First-principles data

Ti4MnPd [P4/mmm]; DFT-r2SCAN; states at the Fermi level 1.07 per eV per atom
La4Bi2O9 [P1, #1], holes in the valence band; r²SCAN with spin–orbit coupling; Seebeck coefficient at 900 K (doping 1e+18 per cm³) 760 μV/K; Seebeck coefficient at 900 K (doping 1e+19 per cm³) 561 μV/K; Seebeck coefficient at 900 K (doping 1e+20 per cm³) 362 μV/K; Seebeck coefficient at 900 K (doping 1e+21 per cm³) 162 μV/K
PbTi3O7 [P2_1/m, #11], Cl substituting for O, site 2e at 0.83 0.25 0.94, in the growth that favours it most; r²SCAN with HSE06 band edges (remark: further charges may be stable); formation energy with Fermi level in mid gap 1.15 eV
CoNi3Ga4Ge4 [I-42m, #121], -3.6% uniaxial strain along [110]; PET-OMat-S (machine-learned potential); lowest optical phonon at the zone centre (negative if imaginary) 77.57 cm⁻¹
Ca2ZnY [P4mm, #99]; DFT-r2SCAN; resistivity from phonons at 300 K (in the basal plane) 59.85 μΩ cm; resistivity from phonons at 300 K (along c) 39.89 μΩ cm; electron-phonon coupling constant λ 0.330; electrons' mean free path at 300 K 4.863 nm
V4SiAs2 [I4/mcm, #140]; r²SCAN with spin–orbit coupling; orbital moments (spins along c, V) -0.010 μB; orbital moments (spins along a, V) -0.010 μB
zinc-blende mercury telluride, -1.5% uniaxial strain along [110]; DFT-PBEsol; volume 34.5 Å³/atom [expt.: unstrained HgTe (F-43m): volume = 33.50 Å³/atom (diffraction)]
MgRh6As4 [P-6m2, #187], (10-10) slab, Rh-terminated, with 2 As beneath; DFT-r2SCAN; work function 4.80 eV
ScZrNiCu [Amm2, #38]; DFT-r2SCAN; plasma frequency 3.21 eV; rms Fermi velocity 3.00 ×10⁵ m/s; resistivity times mean free path 15.5 ×10⁻¹⁶ Ω m²; lowest plasma frequency 2.92 eV; highest plasma frequency 3.49 eV; resistivity times mean free path along best axis 12.9 ×10⁻¹⁶ Ω m²
hexagonal GaN (0001)B/cubic BP (111)A, fit 2; r²SCAN+rVV10; work of separation 4.66 J/m²; shortest distance across 1.59 Å; interface dipole -1.49 eV
MnRuIrGa [F-43m, #216]; DFT-r2SCAN; shear modulus 123 GPa; Young's modulus 314 GPa; Poisson ratio 0.28; density 12.8 g/cm³; hydrostatic bulk modulus 232 GPa; universal anisotropy index 0.36
Sc4Pd2AuIn [R-3m, #166], (11-20) slab, 9.5 Å film; DFT-HSE06; density of states within about 0.2 eV of the Fermi level 0.597 states/eV per atom
Cs3TlAu6S5 [P31m, #157]; r²SCAN+rVV10 shifted to the HSE06 gap; refractive index at 589 nm (across c) 2.48; refractive index at 589 nm (along c) 2.25
Co2AlSi2 [P-3m1, #164], vanadium substituting for Al, 1 in 6; PET-OMAD-S (machine-learned potential); substitution energy 0.72 eV
Pd2AsTe [P2_1/c, #14]; DFT-r2SCAN; mean Bader basin volume (Pd) 17.5 Å³; mean Bader basin volume (As) 17.8 Å³; mean Bader basin volume (Te) 26.1 Å³
WAlGe [P3_212, #153]; DFT-r2SCAN; absorption of a small sphere in water (400 to 700 nm) 7.7 μm²/μm³; absorption of a small sphere in water (700 to 1350 nm) 3.4 μm²/μm³
Y2Mn3Sb3O14 [C2/m, #12]; DFT-HSE06; calculated least direct gap 2.98 eV; calculated band gap with spin-orbit coupling 2.81 eV
Ga2AlAs3 [P3m1, #156]; DFT-r2SCAN; lowest optical phonon at the zone centre (negative if imaginary) 40.61 cm⁻¹
tristrontium dibismuthide (Sr3Bi2) [R-3c, #167]; r²SCAN+rVV10; energy above hull 100 meV/atom; cohesive energy 3.20 eV/atom; density 4.96 g/cm³; formation energy with spin-orbit coupling -1.000 eV/atom
YbMo6S8 [R-3, #148]; DFT-r2SCAN; magnetisation 0.025 T; spin polarisation at Fermi level -42 %
TlIn [I4_1md, #109]; DFT-r2SCAN; formation energy 0.04 eV/atom
NiAlCr4S8 [F-43m, #216], (310) slab, terminated by NiCrS2 (out of NiAlCr2S4), with half a layer of Cr2S4, AlCrS2 (out of NiAlCr2S4) and Cr2S4 beneath, from the bulk band edges; DFT-HSE06; surface ionization energy 5.79 eV
LaPtGa6 [P4/mmm, #123]; DFT-r2SCAN; resistivity times mean free path along worst axis 27.3 ×10⁻¹⁶ Ω m²
BSi2P [I-42d, #122], at 6 GPa; DFT-HSE06; change in volume -4.207 %
C12H12N2O2S2 [P2_1/c, #14]; r²SCAN+rVV10; electrons per atom (filled shells, N 2p) 2.4; band centre from the valence band top (filled shells, N 2p) -6.84 eV; electrons per atom (filled shells, S 3p) 3.8; band centre from the valence band top (filled shells, S 3p) -3.14 eV
V2MoIn [P4/mmm, #123]; DFT-r2SCAN; interband ε2 (0.5 eV) 63; interband ε2 (0.75 eV) 34; interband ε2 (1 eV) 26; interband ε2 (1.25 eV) 26; interband ε2 (1.5 eV) 28; interband ε2 (2 eV) 31
TlBS3 [P2_1/c, #14]; DFT-r2SCAN; rms displacement along one axis at 298 K (Tl) 0.214 Å; rms displacement along one axis at 298 K (B) 0.124 Å; rms displacement along one axis at 298 K (S) 0.141 Å
Sc4Ir2Zn [R-3m, #166]; DFT-r2SCAN; permittivity at 633 nm (ε1) 2.0; permittivity at 633 nm (ε2) 15
MgGaVO4 [Imma, #74]; r²SCAN+U; electron mass (along c) 5.1 m_e; electron mass (along b) 5.2 m_e; electron mass (along a) 8.8 m_e
BaPd5 [P6/mmm, #191], Cd substituting for Pd (6-fold site), 1 in 30; SevenNet-l3i5 (machine-learned potential); substitution energy -0.73 eV
Ag2CoF4 [Pbca, #61]; r²SCAN+U; energy above hull 25 meV/atom; density 6.10 g/cm³
Ga3Al3N2P4 [Pm, #6], Ge substituting for Ga (next to 3 N), 1 in 6; DFT-PBEsol; substitution energy 1.47 eV